Simulation summary

Formula	Space group	Functional	Result	expt.
cubic NiCaH$_{3}$	Pm-3m	PBEsol, harmonic	PBEsol first phonon gap edge ratio (upper/lower, 1 if gapless) 2.71; E$_{ZPE}$ from PBEsol phonons 120.4 meV atom⁻¹; harmonic lattice entropy at 298 K from PBEsol phonons 64.5 J/(mol K); constant-volume heat capacity at 298 K (PBEsol, harmonic approximation) 64.0 J/(mol K); PBEsol phonon frequency of the octahedral tilting mode (imaginary shown as negative) 698 1/cm	-
alpha-NiS	-	PBEsol	lowest zone-center optical phonon frequency (negative if imaginary) 94.15 1/cm; isotropically averaged linear thermal expansion coefficient (TEC) at 300 K 14.10 10⁻⁶/K; linear thermal expansion coefficient perpendicular to the c axis at 300 K 14.02 10⁻⁶/K; c-axis coefficient of thermal expansion (CTE) at 300 K 14.27 10⁻⁶/K; overall Grueneisen parameter (T = 300 K) 2.204; isobaric heat capacity C$_{p}$ at T = 300 K 48.34 J/(mol K)	NiS (R3m): linear thermal expansion coefficient = 14.5 10⁻⁶/K (295 K); NiS (γ, R3m): heat capacity = 47.1 J/(mol K) (298.15 K)
Be2C	Fm-3m	r2SCAN+rVV10, harmonic	upper-to-lower edge frequency ratio of the lowest phonon band gap (r2SCAN, 1 if no gap) 1; zero-point energy (ZPE) calculated with r2SCAN 116.6 meV atom⁻¹; S$_{vib}$(298 K, r2SCAN) 18.9 J/(mol K)	standard entropy = 16.3 J/(mol K) (298 K)
tetragonal PmTeCl	P4/nmm	PBEsol, harmonic	harmonic lattice entropy at 298 K from PBEsol phonons 117.3 J/(mol K); min ω$_{ph}$(q) over cell-doubling q (PBEsol, < 0 if imaginary) 41 1/cm; ω$_{max}$(Γ) (PBEsol, no NAC) 257 1/cm; PBEsol mean phonon frequency ⟨ω⟩ 132 1/cm; E$_{ZPE}$ from PBEsol phonons 24.5 meV atom⁻¹; PBEsol first phonon gap edge ratio (upper/lower, 1 if gapless) 1	-
CsVN2	Fd-3m	r2SCAN+rVV10, quasi-harmonic to first order, at constant pressure, with the electrons' part, if any	constant-pressure heat capacity C$_{p}$ at 300 K computed with the r2SCAN functional 78.4 J/(mol K)	-
MgRhH	P4/mmm	r2SCAN, harmonic, at constant volume	isochoric heat capacity at 298 K from r2SCAN harmonic lattice dynamics 56.7 J/(mol K)	-
orthorhombic SnCa	Cmcm	PET-OMAD-S (machine-learned potential)	lowest zone-center optical phonon frequency (negative if imaginary) 57.86 1/cm; isotropically averaged linear thermal expansion coefficient (TEC) at 300 K 18.27 10⁻⁶/K; overall Grueneisen parameter (T = 300 K) 1.537; isobaric heat capacity C$_{p}$ at T = 300 K 49.54 J/(mol K); third-law entropy at 298.15 K 82.00 J/(mol K)	standard entropy = 70.7 J/(mol K) (298 K)
Sc2Pd6H	P4/mmm	PBEsol, quasi-harmonic to first order, at constant pressure, with the electrons' part, if any	isobaric heat capacity C$_{p}$ at 300 K (PBEsol) 214.2 J/(mol K)	-